Calculations on ScIr2Al (space group Fm-3m) with r2SCAN yield a density of 12.72 g/cm³, an energy above competing phases of -10 meV/atom, a cohesive energy of 6.56 eV/atom and a states at Fermi level of 0.06 per eV per atom.
With r2SCAN, we obtain for ordered Hf0.25Zr0.75N (space group I4/mmm) a volume of 11.9 Å³ per atom.
Calculations on antifluorite Li2S (+1.5% shear, axes [110] and [001]) with revPBE yield a lowest optical phonon at the zone centre (negative if imaginary) of 300.5 cm⁻¹.
With r2SCAN, we obtain for Zr5O8Se2 (space group I-4m2) a density of 6.51 g/cm³, an energy above competing phases of 59 meV/atom and a cohesive energy of 7.00 eV/atom.
With r2SCAN+rVV10, we obtain for CsAs (space group P-62m) a density of 4.01 g/cm³, an energy above competing phases of 151 meV/atom and a cohesive energy of 2.39 eV/atom.
With PBE, we obtain for Ta6AlSn (space group Pm-3) a density of 14.00 g/cm³, a cohesive energy of 6.99 eV/atom and a states at Fermi level of 1.56 per eV per atom.
Calculations on SrGa2AsH2 (space group C2) (NSP calculation) with r2SCAN yield a density of 4.45 g/cm³ and a cohesive energy of 2.95 eV/atom.
Calculations on cristobalite-type BAsO4 with r2SCAN yield a computed smallest direct gap of 5.657 eV.
With WC, we obtain for fluorite-type AuGa2 a volume of 19.0 Å³ per atom. In the lab, it shows a volume of 18.57 Å³/atom (diffraction).
With PBEsol, at 300 K with vibrations, we obtain for MoAl12 (space group Im-3) a volume at 300 K with vibrations by PBEsol of 16.68 Å³ per atom.
Calculations on CuSb2 (space group Pa-3) (wavelength: 633, thickness: 10) with PBEsol, for the best-conducting or the mean polarisation yield an energy of the lowest plasmon for the best-conducting or the mean polarisation of 15.74 eV.
Calculations on AcBiO3 (space group P4/nmm) with r2SCAN+rVV10 yield a density of 9.16 g/cm³, an energy above competing phases of 74 meV/atom and a cohesive energy of 5.47 eV/atom.